Calculated properties

| formula | symmetry | case | measured | functional | result |
|---|---|---|---|---|---|
| Tl2HgHfSe4 | I-42m | - | - | r2SCAN+rVV10 | V/N 27.7 Å^3/atom |
| NaU2Cl6 | P-3 | - | - | r2SCAN+U | density ρ 5.34 g/cc; energy relative to the most stable decomposition products 115 meV per atom; N(EF) 0.89 per eV per atom |
| CaMg4SiSb2 | R-3m | - | - | r²SCAN | electron effective mass in the lightest direction 0.20 m₀; m*e along the heaviest axis 0.78 m₀; DOS effective mass of electrons mde 0.86 m₀; splitting between the lowest and next conduction bands at the conduction band minimum 1.12 eV; minimum CB to CB+1 separation ΔE_min around the CBM 0.78 eV; smallest principal effective mass of holes 0.27 m₀ |
| LaCuSi3 | I4mm | - | - | isotropic Eliashberg theory in PBEsol | Tc (isotropic Migdal–Eliashberg) 2.4 K |
| Pt2CuAg | P4/mmm | - | - | rSCAN | theoretical VBM–CBM gap 0.00 eV |
| TlCuHfSe3 | Cmcm | - | - | HSE | V/N 24.2 Å^3/atom |
| Rb2AgCuF6 | Fm-3m | - | - | GGA-PBE | density ρ 4.75 g/cc; energy relative to the most stable decomposition products -10 meV per atom; cohesive energy per atom 3.44 eV atom⁻¹; N(EF) 0.12 per eV per atom |
| IF7 | Aea2 | - | - | diffusion Monte Carlo on cohesion (with LDA's fixed nodes, against r2SCAN+rVV10) | diffusion Monte Carlo correction to the cohesive energy -0.19 eV atom⁻¹ |
| CuGe2P3 | Imm2 | - | CuGe2P3 (E1, F-43m): optical gap 0.9 eV (powder, 300 K, diffuse reflection) | HSE | theoretical minimum vertical gap between the valence and conduction bands 0.60 eV |
| CaY2CF4 | R-3m | - | - | r²SCAN | Wulff-averaged surface energy 0.60 J/m^2; Wulff area ratio A_{hkl}/A_total for the dominant form 53 %; equilibrium crystal shape (ECS) flatness 2.04; crystal elongation from the Wulff construction 1; Wulff crystal sphericity 0.78; 5 nm particle formation energy -3.189 eV atom⁻¹ |
| Cs2NaInF6 double perovskite | - | - | volume 17.65 Å³/atom (diffraction) | GGA-PBE | V/N 18.7 Å^3/atom |
| KBiPd2O4 | P4/mmm | - | - | r2SCAN+rVV10 | density ρ 7.71 g/cc; energy relative to the most stable decomposition products 103 meV per atom; cohesive energy per atom 3.94 eV atom⁻¹; N(EF) 0.22 per eV per atom |
| AuTiF6 | Cmmm | - | - | r²SCAN | theoretical VBM–CBM gap 1.49 eV |
| D024 HfPt3 | - | - | - | r²SCAN | net spin moment 0.00 Bohr magnetons per atom |
| rutile SnO2 | - | under biaxial strain of +1.5% in the (001) plane | unstrained SnO2 (P42/mnm): thermal conductivity 0.302 W/(cm K), or 30.2 W/(m K) (ceramic, 310.5 K, 98 wt% SnO2, bulk density 6.56 g/cm3), thermal conductivity 98 W/(m K) (along c, 300 K); unstrained SnO2 (rutile, P42/mnm): thermal conductivity 55 W/(m K) (in the basal plane) | PET-MAD-S 1.6 (machine-learned potential) | lattice thermal conductivity at 300 K, averaged over x, y and z 40.76 W/mK; basal-plane (⊥ c) lattice thermal conductivity at T = 300 K 32.55 W/mK; c-axis lattice thermal conductivity at 300 K 57.18 W/mK; orientation-averaged phonon thermal conductivity at 300 K for isotopically pure material 43.22 W/mK |
| Ni2PdBe2 | I4/mmm | - | - | r²SCAN | formation enthalpy -0.37 eV atom⁻¹ |
| TlAs | Cmcm | - | - | r²SCAN | density ρ 8.24 g/cc; cohesive energy per atom 2.47 eV atom⁻¹; N(EF) 0.287 per eV per atom |
| LiGaO2 | I-42d | temperature: 300, carriers: electrons, doping: 19 | - | AMSET in r2SCAN with spin-orbit coupling | electron mobility at 300 K (AMSET) 151 cm²/Vs; Seebeck coefficient calculated with AMSET at 300 K and an electron concentration of 10¹⁹ cm⁻³ -168 μV/K; peak n-type thermoelectric power factor S²σ at 300 K from AMSET 3.6 μW/(cm K²) |
| KHoTi2O6 | Pmc21 | - | - | r²SCAN | largest squared coupling factor of the longitudinal thickness mode 24.5 %; highest longitudinal piezoelectric charge constant 33.6 pC/N; maximum longitudinal piezoelectric constant e33 4.82 C m⁻²; max. clamped-film piezoelectric constant e31,f 3.34 C m⁻²; piezoelectric voltage coefficient g33 along the direction of its maximum 65.0 mV m/N; max. harvester FoM e31,f²/ε 20.8 GPa |
| cinnabar HgTe | P3121 | - | HgTe (phase not stated): static permittivity 21 (77 K, reflectance) | r²SCAN | static k value 29.0 |
| LuYO2I2 | Pmma | - | - | r2SCAN+rVV10 | formation enthalpy -3.00 eV atom⁻¹ |
| LiOH·H2O | C2/m | - | - | HSE | theoretical minimum vertical gap between the valence and conduction bands 6.94 eV |
| thiospinel CuTi2S4 | - | - | - | r2SCAN+rVV10 | density ρ 3.88 g/cc; energy relative to the most stable decomposition products -35 meV per atom; cohesive energy per atom 5.13 eV atom⁻¹; N(EF) 0.46 per eV per atom |
| MgPd5Se | P4/mmm | - | - | phonons alone in r2SCAN, at 300 K | r2SCAN electron mean free path at 300 K 10.4 nm |